Calculated properties

a-Al27.7Ta8.8O63.5 was studied in r2SCAN+rVV10 (remark: a learned potential made the glass; this method failed its lab check; its conductivities tend to be low), where its vibrational thermal conductivity at 600 K in the Allen–Feldman model equals 1.29 W m⁻¹ K⁻¹.

Al3Ca3Si2Zn (space group #189) was studied in r2SCAN meta-GGA, where its E_f equals -0.43 eV atom⁻¹.

Within r2SCAN+rVV10 shifted to the HSE06 gap, ordered Na3Sb0.5P0.5 (space group #187) is found to have a long-wavelength refractive index of 2.69, an optical permittivity ε_opt of 7.22, a refractive index at 589 nm of 3.18, a long-wavelength birefringence of 0.039, an optical anisotropy Δn (589 nm) of 0.170 and a direct absorption edge (α = 1 μm⁻¹) of 1.03 eV.

Within r2SCAN+rVV10, SnB2O3F2 (space group P31m) (at 600 K) is found to have a lattice thermal conductivity along the a axis within a single 100 nm grain of 5.6 W m⁻¹ K⁻¹, a lattice thermal conductivity κ_L of an individual 100 nm crystallite along the b axis of 5.6 W m⁻¹ K⁻¹ and a c-axis κ_ph within one 100 nm crystallite of 1.3 W m⁻¹ K⁻¹.

CsRbHfO3 (space group Cmcm) was studied in r2SCAN meta-GGA, where its conduction-band effective mass along b equals 0.38 m_0, its electron mass parallel to the a-axis equals 0.46 m_0 and its electron m* (∥ c) equals 0.49 m_0.

Within DD-RSH-CAM, a carbon-site vacancy in rhombohedral B4C (site at 0 0 0, multiplicity 3, Wyckoff letter a) is found to have a (0/-) defect level above the top of the valence band of 1.66 eV, a (0/-) defect level below the bottom of the conduction band of 1.01 eV, a (-/2-) defect level above the top of the valence band of 2.53 eV and a (-/2-) defect level below the bottom of the conduction band of 0.13 eV.

Within r2SCAN meta-GGA, Bi2IrO6 (space group #7) is found to have an average atomic basin volume of bismuth from Bader analysis of 17.3 Å^3, an average atomic basin volume of iridium from Bader analysis of 10.8 Å^3 and an average atomic basin volume of oxygen from Bader analysis of 11.9 Å^3.

Within r2SCAN+rVV10, the palladium (110)/InGaN2 (100) [wurtzite (11-20)] interface (remark: this method failed a lab check: work of separation) is found to have a work of separation per unit area of 2.47 J/m².

AuLa2N (space group #63) was studied in r2SCAN meta-GGA, where its N(E_F) with SOC equals 0.66 per eV per atom.

Within r2SCAN meta-GGA, a (31-2)-oriented Cu10Ge5Hg3S20Zn2 surface (space group #5) (remark: may be polar) is found to have a surface energy of 0.54 J/m².

Within r2SCAN+rVV10 with HSE06 band edges, P21/c Ca3WO6(10-1) on C2/m Gd3BiO3(100) (remark: 4f levels left out) is found to have a valence band lineup (Ca3WO6 measured from Gd3BiO3) of -4.40 eV and a conduction band lineup (Ca3WO6 measured from Gd3BiO3) of -0.40 eV.

Within r2SCAN meta-GGA, Mg2NSc6 (space group #225) is found to have a bulk modulus B of 66 GPa.

Ag2In2S6Si (space group #9) was studied in r2SCAN meta-GGA, where its second-order elastic constant C11 equals 69.4 GPa, its second-order elastic constant C12 equals 29.7 GPa, its second-order elastic constant C13 equals 22.1 GPa, its second-order elastic constant C22 equals 54.0 GPa, its second-order elastic constant C23 equals 26.6 GPa and its second-order elastic constant C33 equals 64.3 GPa.

KO3V (space group #57) was studied in HSE06 hybrid DFT, where its calculated min. direct gap equals 4.65 eV and its calculated SOC-corrected band gap equals 4.65 eV. As measured, it has a band gap of 3.1 eV (powder, 295 K, diffuse reflectance).

Free holes in AgCd2InSe4 (space group #121) was studied in r2SCAN + SOC (remark: The undoped crystal's own electrons and holes change the coefficient by 10 μV/K or more up to 10¹⁹ per cm³ at 900 K, and the second set's often at heavier doping and lower temperature too. Those values hang on the gap, and on giving electrons and holes the same relaxation time. r2SCAN usually makes a gap too narrow. HSE06 gives these bands a gap of 1.13 eV), where its maximum power factor per unit relaxation time (PF/τ) for Seebeck magnitudes ≥ 100 μV/K at 300 K equals 7.2 ×10¹⁰ W/(m K² s).

AsGa2In2P3 (space group #6) ((001)-plane biaxial strain: +1.5%, cell clamped out of plane) was studied in SevenNet-l3i5 (machine-learned potential), where its ΔE vs. the undeformed cell equals 4.509 meV per atom and its average in-plane normal stress (+ tensile, − compressive) equals 1.951 GPa.

The magnesium–fluorine complex (Mg_In–F_O) in bixbyite In2O3 (space group #206) was studied in PBE0, where its (+/0) defect level above the top of the valence band equals 0.74 eV.

Within r2SCAN meta-GGA, AgMgPd4 (space group #12) is found to have an E_f of -0.26 eV atom⁻¹.

Within r2SCAN+U, Li2AgCuF6 (space group P21/c) is found to have a magnetization M of 0.00 Bohr magnetons per atom.

Within r2SCAN meta-GGA, Li3Ca2OsO6 (space group C2/m) is found to have an Os-projected spin moment magnitude from a calculation with spin-orbit coupling of 1.37 μ_B.

RhSnTe4 (space group #12) was studied in r2SCAN+rVV10, where its bare intraband plasma frequency ħω_p equals 2.58 eV, its minimum unscreened ħω_p over polarizations equals 1.87 eV, its lowest plasmon frequency equals 17.42 eV, its fraction of incident sunlight absorbed by an opaque specimen equals 51 %, its visible light transmission (VLT) through a 10 nm film equals 20 % and its spectral extent of optical hyperbolicity equals 0.00 eV.

BaLa2Mn3N6 (space group #5) was studied in r2SCAN meta-GGA, where its largest atom-resolved magnetic moment equals 3.31 μ_B, its saturation magnetization equals 0.06 T and its E(lowest non-FM order) − E(FM) equals -129 meV per magnetic atom.

B2Ca3Ni6Si (space group #166) was studied in r2SCAN meta-GGA, where its second-order elastic constant C11 equals 197 GPa, its second-order elastic constant C12 equals 67.9 GPa, its second-order elastic constant C13 equals 72.1 GPa, its second-order elastic constant C33 equals 225 GPa, its second-order elastic constant C44 equals 49.8 GPa and its second-order elastic constant C14 equals 2.6 GPa.

Within r2SCAN meta-GGA, Ga8IrPd2 (space group #12) is found to have an abs. cross section per particle volume (small sphere in water, 400–700 nm) of 14 μm²/μm³ and an abs. cross section per particle volume (small sphere in water, 700–1350 nm) of 3.9 μm²/μm³.